First-principles data

orthorhombic Sn₄IrRhCa₂ (Amm2) was studied in r²SCAN, where its N(EF) equals 0.34 per eV per atom.
P21/c Ag2SiS3(10-1) on R-3 YI3(0001) was studied in r2SCAN+rVV10, where its ideal work of separation (W_sep) equals 0.170 J/m2, its minimum distance across the interface d_min equals 2.98 Å and its interface dipole potential step ΔV equals 0.487 eV.
Within r2SCAN+rVV10 shifted to the HSE06 gap, hexagonal CaBaAsH (P6₃mc) is found to have a refractive index perpendicular to the c axis at 589 nm of 2.67 and a refractive index n in the crystallographic c direction at λ = 589 nm of 2.75.
Within r²SCAN, cementite-type Pd₃Si is found to have a highest phonon frequency ω_max of 393 cm⁻¹, a first moment of the normalized phonon density of states of 180 cm⁻¹, a first-moment Debye temperature of 344 K, a largest phonon DOS gap of 86 cm⁻¹, a zero-point energy correction of 33.4 meV per atom and a constant-volume specific heat capacity at 298 K of 0.266 J g⁻¹ K⁻¹.
Within r²SCAN, Ba3Au8Zn3 (C2/m) is found to have an ωp of 3.42 eV, a root-mean-square Fermi velocity of 5.61 ×10⁵ m/s, a ρ0 × λ of 25.7 ×10⁻¹⁶ Ω m², a smallest principal plasma frequency of 2.89 eV, a max. plasma freq. of 4.00 eV and a resistivity–mean free path product along the best axis of 19.9 ×10⁻¹⁶ Ω m².
Within r2SCAN+rVV10 shifted to the HSE06 gap, monoclinic UCrSe₄ (P2/m) is found to have a RI (long-wavelength limit) of 3.04, an ion-clamped dielectric constant of 9.25, a refractive index at a wavelength of 589 nm of 3.72, a long-wavelength refractive-index anisotropy of 0.543, an optical anisotropy Δn (589 nm) of 0.984 and a photon energy hν at the 1 per micron onset of direct absorption of 1.70 eV.
orthorhombic Ca₅Ge₂Te₂ (Cmce) was studied in r2SCAN+rVV10, where its calculated energy band gap equals 1.26 eV.
Within HSE06, SrZnO2 (Pna21) is found to have a calculated direct band gap of 3.63 eV and a calculated band gap with SOC of 3.63 eV. As measured, SrZnO2 (Pnma) has a band gap of 3.95 eV (nanostructure, optical absorption edge).
Interstitial Ta in LaTa3O9 (Pnma) was studied in r2SCAN with HSE06 band edges (remark: further charges may be stable), where its luminescence band width at 300 K for capture of a hole by the defect with charge +3 equals 0.59 eV.
Within r2SCAN+rVV10, tetragonal Bi₂OS₂ (P4/nmm) is found to have an exfoliation energy normalised by in-plane area of 36.9 meV/Å², an energy of exfoliation of 58 meV per atom, a monolayer ionization potential of 5.10 eV and an electron affinity EEA of the free-standing monolayer of 3.96 eV.
a largely disordered Ba gate electrode on HfO₂, with 2 interfacial O atoms per nm² was studied in r²SCAN (remark: a learned potential made the glass), where its Φm of the separated electrode equals 2.474 eV and its unrelaxed work of adhesion equals 2.887 J/m2.
Within HSE06, orthorhombic ruthenium sesquisilicide(100) (terminated by a half-occupied layer of Si, with Si and Ru beneath, from the bulk band edges) is found to have a surface ionization potential (IP) of 5.03 eV.